{"compound": "stannite Cu₂CdGeSe₄", "system": "-1.2% uniaxial strain along [110]", "method": "HSE", "calculated VBM–CBM gap [eV]": 0.88, "lab value": "unstrained Cu2CdGeSe4 (I-42m): band gap = 1.29 eV (300 K)"}
{"compound": "LaMo₂Si₂C", "space_group": "P4/mmm", "method": "r²SCAN", "calculated VBM–CBM gap [eV]": 0.00}
{"compound": "Mg5SeS4", "space_group": "I4/m", "method": "r²SCAN+rVV10", "calculated VBM–CBM gap [eV]": 3.23}
{"compound": "HgS", "space_group": "P42/mnm", "method": "HSEsol", "calculated VBM–CBM gap [eV]": 0.41, "lab value": "HgS (phase not stated): band gap = 2.0 eV (pigment vermilion)"}
{"compound": "CuC₃N₄H₅S", "space_group": "P2₁/c", "method": "HSE", "calculated VBM–CBM gap [eV]": 3.79}
{"compound": "WSeTe", "space_group": "P-6m2", "method": "HSE06+D3(BJ)", "calculated VBM–CBM gap [eV]": 0.90}
{"compound": "Sc₂CoNi₂", "space_group": "Immm", "method": "r²SCAN", "calculated VBM–CBM gap [eV]": 0.00}
{"compound": "Pt3Al", "space_group": "Pm-3m", "system": "-2.25% uniaxial strain along [111]", "method": "mBEEF", "calculated VBM–CBM gap [eV]": 0.00}
{"compound": "CsRbNa₂SeS", "space_group": "Pmm2", "method": "HSE", "calculated VBM–CBM gap [eV]": 3.05}
{"compound": "GeV₄Te₈", "space_group": "F4̄3m", "method": "HSE", "calculated VBM–CBM gap [eV]": 0.00}
{"compound": "Cu2Si0.5Ge0.5Se3", "space_group": "Cc", "system": "random alloy", "method": "HSE", "calculated VBM–CBM gap [eV]": 0.82}
{"compound": "KNaYF5", "space_group": "C2/c", "method": "HSE", "calculated VBM–CBM gap [eV]": 8.45}
{"compound": "TiAl3-type TaPd₃", "system": "+3.6% uniaxial strain along [100]", "method": "r²SCAN+SOC", "calculated VBM–CBM gap [eV]": 0.00}
{"compound": "SiC", "space_group": "I2₁2₁2₁", "system": "+1% biaxial strain in the (001) plane", "method": "HSE", "calculated VBM–CBM gap [eV]": 0.16, "lab value": "unstrained SiC (4H, P63mc): band gap = 3.26 eV (indirect)"}
{"compound": "Zr₃Pd₂PtZn₃In₃", "space_group": "Imm2", "method": "r²SCAN", "calculated VBM–CBM gap [eV]": 0.00}
{"compound": "RbRuF₆", "space_group": "R3̄m", "method": "GW (G0W0@r²SCAN)", "calculated VBM–CBM gap [eV]": 5.41}
{"compound": "Ru₉Ni", "space_group": "P6̄m2", "system": "-3.6% biaxial strain in the (0001) plane", "method": "HSE", "calculated VBM–CBM gap [eV]": 0.00}
{"compound": "Li₃MnSiO₄(CO₃)", "space_group": "P2₁/m", "method": "HSE", "calculated VBM–CBM gap [eV]": 3.53}
{"compound": "Ta₂O₅", "space_group": "P1̄", "system": "on the lattice of V2O5", "method": "GW (G0W0@r²SCAN)", "calculated VBM–CBM gap [eV]": 4.93, "lab value": "unstrained Ta2O5 (phase not stated): band gap = 4.2 eV (300 K)"}
{"compound": "Ho₅YN₆", "space_group": "C2/m", "method": "HSE", "remark": "4f levels left out", "calculated VBM–CBM gap [eV]": 0.93}
{"compound": "VS", "space_group": "Cm", "system": "on the lattice of NbS", "method": "HSE12s", "remark": "doubtful", "calculated VBM–CBM gap [eV]": 0.53}
{"compound": "WMo₃S₈", "space_group": "P6̄m2", "system": "+2.25% shear strain between [1-100] and [0001]", "method": "HSE06+D3(BJ)", "calculated VBM–CBM gap [eV]": 1.21}
{"compound": "BeHBr", "space_group": "Cmc2₁", "method": "HSE", "calculated VBM–CBM gap [eV]": 6.03}
{"compound": "LaAgO₂", "space_group": "P2/c", "method": "PBEsol+D3(BJ)", "calculated VBM–CBM gap [eV]": 1.71}